Simulation summary

compound	symmetry	case	functional	remark	result	experimental value
LiNO2·H2O	P2_1/c	-	r2SCAN+rVV10	-	bulk modulus 24 GPa	-
KLi2BO3	Pnma	-	DFT (r2SCAN)	-	static dielectric constant 8.7	-
Ho3Pt4	R-3	-	DFT (r2SCAN)	-	interband ε2 (0.5 eV) 69; interband ε2 (0.75 eV) 49; interband ε2 (1 eV) 42; interband ε2 (1.25 eV) 35; interband ε2 (1.5 eV) 28; interband ε2 (2 eV) 21	-
RbMoO3(IO3) (rubidium molybdenyl iodate)	Pna2_1	Rb-site Ba, chemical potential limit: equilibrium with host decomposition phases	r2SCAN with HSE06 band edges	further charges may be stable	formation energy with Fermi level in mid gap 0.66 eV	-
Sc6PdAl5	Cmmm	-	DFT (r2SCAN)	-	elastic constant (C11) 169 GPa; elastic constant (C12) 9.1 GPa; elastic constant (C13) 81.8 GPa; elastic constant (C22) 170 GPa; elastic constant (C23) 80.6 GPa; elastic constant (C33) 92.1 GPa	-
Cs2SiP2	Ibam	-	r2SCAN + spin-orbit coupling	-	undoped conductivity over relaxation time (a, 900 K) 0.00027 ×10¹⁸ per Ω m s; undoped conductivity over relaxation time (b, 900 K) 0.00029 ×10¹⁸ per Ω m s; undoped conductivity over relaxation time (c, 900 K) 0.00093 ×10¹⁸ per Ω m s	-
Cr2Se3 (chromium(III) selenide)	R-3m	-	r2SCAN+rVV10	-	Curie temperature 376 K; mean field temperature 534 K; Curie Weiss temperature 534 K; magnon bandwidth 122 meV; spin wave stiffness 182 meV Å²; exchange stiffness 4.3 pJ/m	Cr2Se3 (R-3): Curie-Weiss temperature -158.6 K (from the magnetic susceptibility, on a polycrystal); Cr2Se3 (phase not stated): Curie temperature 200 K (monolayer, film, approximate, weak ferromagnetism, MBE-grown, XMCD)
Ni3RuSi2	Pmc2_1	-	DFT (r2SCAN)	-	resistivity times mean free path along worst axis 37.6 ×10⁻¹⁶ Ω m²	-
Zn3Ga2Se6	R3	-	PET-OMAD-S (machine-learned potential)	-	volume 23.4 Å³/atom	-
KYSiS4	P2_1	-	DFT (r2SCAN)	-	nearest neighbours (Si–S) 2.10 Å; nearest neighbours (Y–S) 2.77 Å; nearest neighbours (K–S) 3.22 Å	-
P-4m2 AlInP2 (100) [zincblende (110)] grown on F-43m zinc selenide (110)	-	-	r2SCAN+rVV10	-	work of separation 1.65 J/m²; shortest distance across 2.32 Å; interface dipole 0.23 eV	-
MgCu2-type ZrW2	-	-	DFT (r2SCAN)	-	formation energy -0.14 eV/atom	-